{"formula": "antifluorite Li₂Se", "sg": "Fm3̄m, #225", "case": "under 3 GPa", "xc": "HSE06@PBE", "theoretical smallest valence-to-conduction band gap at the same k-point [eV]": 4.803}
{"formula": "CsCl-type IrAl", "case": "-1.5% (001) biaxial strain", "xc": "GGA-PBEsol", "average DOS within approximately ±0.2 eV of the Fermi level [states/eV per atom]": 0.296, "orientationally averaged unscreened plasma frequency [eV]": 4.634, "free-carrier plasma energy in the ab plane [eV]": 4.403, "unscreened plasma frequency along c [eV]": 5.063, "(ρλ)_avg over directions [10⁻¹⁶ Ω m²]": 17.52, "(ρλ)_ab [10⁻¹⁶ Ω m²]": 25.48}
{"formula": "α-AgF₂", "sg": "Pbca, #61", "case": "isolated sheet, 1L nanosheet", "xc": "PBE+D3(BJ)", "energy of cleavage [J/m^2]": 0.55}
{"formula": "Mo2CAl", "sg": "P-6m2", "case": "on the lattice of Mo2CSi", "xc": "GGA-PBEsol", "theoretical band gap Eg [eV]": 0.00}
{"formula": "PbSb2O6", "sg": "P-31m", "case": "-1% biaxial strain in the (0001) plane", "xc": "GGA-PBEsol", "remark": "without LO-TO splitting", "highest Γ-point phonon frequency [1/cm]": 651}
{"formula": "thallium gallium oxide (TlGaO₂)", "sg": "Ima2, #46", "xc": "r²SCANh", "magnetization M [Bohr magnetons per atom]": 0.00}
{"formula": "PtIrSi", "sg": "F-43m", "xc": "LAK", "average DOS within approximately ±0.2 eV of the Fermi level [states/eV per atom]": 0.289, "average vF [10⁵ m/s]": 10.79}
{"formula": "ZnCu", "sg": "R-3m", "xc": "GGA-PBEsol", "K0 [GPa]": 136, "measured": "ZnCu (phase not stated): bulk modulus = 116.2 GPa (293 K, cubic, from single-crystal elastic constants)"}
{"formula": "zinc blende AlP", "case": "-1% [111] uniaxial strain", "xc": "PET-OMAD-S (machine-learned potential)", "volume per atom [Å3/atom]": 20.4}
{"formula": "24H-CdI₂", "case": "isolated sheet, 1L nanosheet", "xc": "optB88-vdW", "energy of cleavage [J/m^2]": 0.24}
{"formula": "TlMnO(PO₄)", "sg": "Pnma, #62", "xc": "r²SCAN+U", "theoretical band gap Eg [eV]": 1.19}
{"formula": "potassium rhodium phosphide (KRh₂P₂)", "sg": "I4/mmm, #139", "xc": "GGA-PBEsol", "lattice parameter a [Å]": 3.879, "cell parameter along the c axis [Å]": 12.91, "D_calc [g/cm3]": 5.245, "mean nearest-neighbor separation [Å]": 2.530, "measured": "a = 3.884, c = 12.986 Å (diffraction)"}